hcp elemental cadmium, biaxially strained by -1.5% in the (10-10) plane / DFT (PBEsol) (remark: doubtful) / density of states within about 0.2 eV of the Fermi level 0.224 states/eV per atom / energy relative to the unstrained cell 3.822 meV/atom
WC-type niobium(III) nitride, +2% [11-20] uniaxial strain, lateral dimensions fixed / DFT-LDA / density of states within about 0.2 eV of the Fermi level 0.124 states/eV per atom / Drude plasma energy (mean over directions) 1.796 eV / resistivity times mean free path, ρλ (mean over directions) 51.78 10⁻¹⁶ Ω m² / energy relative to the unstrained cell 7.805 meV/atom / uniaxial stress, positive in tension 11.90 GPa; vs measured: NbN (Fm-3m): plasma energy = 7.17 eV (film, 295 K, Drude-Lorentz fit to published optical spectra)
Al2Li3 (space group R-3m), in the Li3In2 lattice / r2SCAN meta-GGA / density of states within about 0.2 eV of the Fermi level 0.204 states/eV per atom
C3HfTa2 (space group P-3m1) / rev-vdW-DF2 / density of states within about 0.2 eV of the Fermi level 0.263 states/eV per atom
rock-salt tantalum(IV) carbide / DFT (PBE) / density of states within about 0.2 eV of the Fermi level 0.321 states/eV per atom / mean Fermi velocity 9.445 10⁵ m/s
N4RuZr3 (space group I4/mmm) / DFT (PBEsol) / density of states within about 0.2 eV of the Fermi level 0.380 states/eV per atom / shear modulus (Hill average) 114.0 GPa / Young's modulus (Hill average) 300.4 GPa / elastic constant C11 529.5 GPa / elastic constant C12 128.8 GPa / elastic constant C13 134.9 GPa
β-elemental tin / DFT (PBEsol) / density of states within about 0.2 eV of the Fermi level 0.471 states/eV per atom / mean Fermi velocity 12.85 10⁵ m/s / Drude plasma energy (mean over directions) 9.188 eV / Drude plasma energy (in the basal plane) 9.430 eV / Drude plasma energy (along c) 8.684 eV / resistivity times mean free path, ρλ (mean over directions) 8.111 10⁻¹⁶ Ω m²
GaLi (space group Fd-3m), biaxially strained by -3% in the (001) plane / vdW-DF2 (remark: doubtful) / density of states within about 0.2 eV of the Fermi level 0.233 states/eV per atom
AgPt (space group P-3m1) / rSCAN (remark: doubtful) / density of states within about 0.2 eV of the Fermi level 0.561 states/eV per atom / mean Fermi velocity 6.418 10⁵ m/s
N2NbTa (space group P4/mmm) / DFT (PBEsol) / density of states within about 0.2 eV of the Fermi level 0.462 states/eV per atom / Drude plasma energy (mean over directions) 10.25 eV / Drude plasma energy (in the basal plane) 10.43 eV / Drude plasma energy (along c) 9.865 eV / resistivity times mean free path, ρλ (mean over directions) 4.774 10⁻¹⁶ Ω m² / resistivity times mean free path, ρλ (in the basal plane) 4.633 10⁻¹⁶ Ω m²
ZrAgCuAl (space group P4mm) / DFT (PBEsol) / density of states within about 0.2 eV of the Fermi level 0.628 states/eV per atom / mean Fermi velocity 4.414 10⁵ m/s / shear modulus (Hill average) 42.31 GPa / Young's modulus (Hill average) 114.0 GPa / elastic constant C11 144.8 GPa / elastic constant C12 109.7 GPa
CMoNTa (space group P3m1) / revPBE / density of states within about 0.2 eV of the Fermi level 0.413 states/eV per atom / mean Fermi velocity 3.128 10⁵ m/s
Pt3Y (space group Pm-3m), in the ScPt3 lattice / r2SCAN meta-GGA / density of states within about 0.2 eV of the Fermi level 0.573 states/eV per atom / mean Fermi velocity 4.701 10⁵ m/s / Drude plasma energy (mean over directions) 5.396 eV / resistivity times mean free path, ρλ (mean over directions) 9.949 10⁻¹⁶ Ω m²
HfMoN2 (space group P-6m2) / r2SCAN meta-GGA / density of states within about 0.2 eV of the Fermi level 0.218 states/eV per atom / mean Fermi velocity 2.275 10⁵ m/s / Drude plasma energy (mean over directions) 1.548 eV / Drude plasma energy (in the basal plane) 1.788 eV / Drude plasma energy (along c) 0.891 eV / resistivity times mean free path, ρλ (mean over directions) 46.59 10⁻¹⁶ Ω m²
Al3Mo2 (space group I4/mmm), in the Ru2Al3 lattice / DFT (PBEsol) / density of states within about 0.2 eV of the Fermi level 0.738 states/eV per atom
Ga2NbRu (space group I-4m2), in the NbRuAl2 lattice / DFT (PBEsol) / density of states within about 0.2 eV of the Fermi level 0.559 states/eV per atom / mean Fermi velocity 3.627 10⁵ m/s